Simulation summary

Q: What does BLYP give for ilmenite FeTiO3 [R-3]?
A: The spin moment of Fe is 3.38 μB.
Measurements on it find an ordered moment of 4 μB (for Fe, approximate, neutron diffraction).

Q: What does optB88-vdW give for orthorhombic FeNdO₃ (remark: 4f moments left out)?
A: The spin moment of Fe is 3.53 μB.
As measured, it has an ordered moment of 4.57 μB (orthorhombic perovskite, powder, for Fe, neutron diffraction).

Q: What does vdW-DF-cx give for barringerite (Fe₂P)?
A: The spin moment of Fe is 1.78 μB.
Experimentally, it has an ordered moment of 0.92 μB (single crystal, for Fe, 77 K, polarized neutron diffraction at liquid-nitrogen temperature).

Q: What does rev-vdW-DF2 give for cubic V₂FeO₄?
A: The spin moment of Fe is 3.07 μB and the spin moment of V is 1.46 μB.
In the lab, it shows an ordered moment of 0.85 μB (spinel, for V).

Q: What does GGA-PBEsol give for gamma′-Fe4N [Pm-3m]?
A: The spin moment of Fe is 2.88 μB.
In the lab, Fe4N (Pm-3m) shows an ordered moment of 3 μB (perovskite type, for Fe, Fe(e) site).